{"compound": "BiPoF", "space_group": "No. 160", "method": "HSE06", "calculated Eg^dir [eV]": 1.35}
{"compound": "La2Al3I12Cl3", "space_group": "No. 146", "method": "HSE06", "calculated Eg^dir [eV]": 3.81}
{"compound": "Na2CO3", "space_group": "No. 15", "method": "HSE06", "calculated Eg^dir [eV]": 6.12}
{"compound": "Na3TlF6", "space_group": "P21/c", "method": "HSE06", "calculated Eg^dir [eV]": 5.56}
{"compound": "LiCaH3", "space_group": "No. 221", "method": "HSE06", "calculated Eg^dir [eV]": 3.57}
{"compound": "TeO2", "space_group": "No. 113", "method": "HSE06", "calculated Eg^dir [eV]": 5.02, "measured": "TeO2 (alpha-TeO2 (paratellurite), P41212): smallest direct gap 3.79 eV (powder, diffuse reflectance spectroscopy)"}
{"compound": "BeIn2F4", "space_group": "No. 62", "method": "HSE06", "calculated Eg^dir [eV]": 3.36}
{"compound": "TlGeCl3", "space_group": "No. 173", "method": "HSE06", "calculated Eg^dir [eV]": 4.08}
{"compound": "Rb4BrF3", "space_group": "No. 166", "method": "r2SCAN", "calculated Eg^dir [eV]": 4.35}
{"compound": "BaPbZr2O6", "space_group": "No. 146", "method": "HSE06", "calculated Eg^dir [eV]": 5.06}
{"compound": "K3Sb2(NO3)2F7", "space_group": "No. 12", "method": "HSE06", "calculated Eg^dir [eV]": 4.96}
{"compound": "ZnAlAsTe", "space_group": "No. 8", "method": "r²SCANh", "calculated Eg^dir [eV]": 2.38, "mass density [g cm⁻³]": 4.82}
{"compound": "MgBeBr4", "space_group": "C2/m", "method": "HSE06", "calculated Eg^dir [eV]": 5.46}
{"compound": "Li3ScBr6", "space_group": "C2/m", "method": "HSE06", "calculated Eg^dir [eV]": 4.44}
{"compound": "MgSO4", "space_group": "No. 141", "method": "HSE06", "calculated Eg^dir [eV]": 7.94}
{"compound": "Be2UO5", "space_group": "No. 166", "method": "HSE06", "calculated Eg^dir [eV]": 3.42}
{"compound": "MgTi5Sb2O16", "space_group": "No. 65", "method": "HSE06", "calculated Eg^dir [eV]": 3.48}
{"compound": "Cs3Sn2I2Cl5", "space_group": "No. 139", "method": "HSE06", "calculated Eg^dir [eV]": 1.90, "mass density [g cm⁻³]": 3.69, "energy relative to the most stable decomposition products [meV atom⁻¹]": 10}
{"compound": "CaBe2O3", "space_group": "No. 36", "method": "HSE06", "calculated Eg^dir [eV]": 6.61}
{"compound": "NaSbTe2", "space_group": "No. 9", "method": "r²SCAN+rVV10", "calculated Eg^dir [eV]": 0.73, "measured": "NaSbTe2 (alloy, Fm-3m): band gap 0.47 eV"}
{"compound": "Rb2Au3TlAs2", "space_group": "No. 166", "method": "r²SCAN+rVV10", "calculated Eg^dir [eV]": 0.53}
{"compound": "LiWN2H3", "space_group": "No. 187", "method": "HSE06", "calculated Eg^dir [eV]": 2.73}
{"compound": "CsICl2", "space_group": "No. 166", "method": "HSE06", "calculated Eg^dir [eV]": 3.50}
{"compound": "γ-K2CO3", "method": "r²SCANh", "calculated Eg^dir [eV]": 5.46, "mass density [g cm⁻³]": 2.48, "energy relative to the most stable decomposition products [meV atom⁻¹]": -290, "measured": "density 2.43 g/cm³ (monoclinic, given as specific gravity)"}